When TiSe2 (P-3m1) is measured, the volume is 21.60 Å³/atom (diffraction).
Q: What does r2SCAN give for tetragonal titanium diselenide (TiSe2) [I4_1/amd, no. 141]?
A: The average volume per atom is 23 A^3/atom.

Task: estimate the r2SCAN result for tetragonal Co2CaB2N [I4/mmm, no. 139].
Answer: lattice parameter a 3.445 Å, c 10.41 Å, mass density 5.204 g/cm³, average nearest-neighbor distance 1.819 Å and smallest interatomic separation 1.440 Å

Task: estimate the r2SCAN shifted to the HSE06 gap + spin-orbit coupling result for Na2TeCl6 [R-3].
Answer: optical absorption edge at 1 μm⁻¹ (direct transitions only) 3.63 eV, calculated energy difference ΔE (absorption onset minus band gap) 0.11 eV, optical absorption edge at 10 μm⁻¹ (direct transitions only) 3.63 eV, α_direct at λ = 589 nm 0.00 per μm and ideal PCE at 0.5 μm absorber thickness (direct transitions only) 0.7 %

Task: estimate the PBEsol result for cubic AuSr2P [Fm-3m, no. 225] (remark: doubtful: two programs disagree under PBEsol).
Answer: average electronic part of the relative permittivity 23.35 and n_avg (long-wavelength limit, mean over directions) 4.832

Q: What does r2SCAN give for tetragonal CuScS2 [P-42_1m, no. 113]?
A: The mass density is 4.047 g/cm³, the average nearest-neighbor distance is 2.422 Å, the lattice parameter a is 5.994 Å, the c is 3.943 Å and the average Sc-site bond length (6 nearest neighbors) is 2.582 Å.

Q: What does r2SCAN+U give for monoclinic SnMnSbO6 [C2/c, no. 15]?
A: The effective mass of holes in the [101] direction is 1.4 m_0, the hole effective mass along [010] is 1.5 m_0 and the hole effective mass m_h* at 28° from [100] is 9.1 m_0.

Q: What does r2SCAN+rVV10 give for monoclinic SnCsH [P2_1/m, no. 11]?
A: The electric field gradient (EFG) V_zz at cesium nuclei is -3.02 ×10²¹ V/m², the asymmetry parameter η of the Cs EFG tensor is 0.65, the Cs quadrupolar coupling constant C_Q (absolute value) is 0.251 MHz, the max. NQR freq. (Cs) is 0.051 MHz, the electric field gradient (EFG) V_zz at tin nuclei is -13.1 ×10²¹ V/m² and the asymmetry parameter η of the Sn EFG tensor is 0.52.

Q: What does r2SCAN+rVV10 give for rutile-type IrO2 (101) deposited on monoclinic Al2O3 (100)?
A: The shortest nearest-neighbour distance across the interface is 1.81 Å and the potential step due to the interface dipole is 0.68 eV.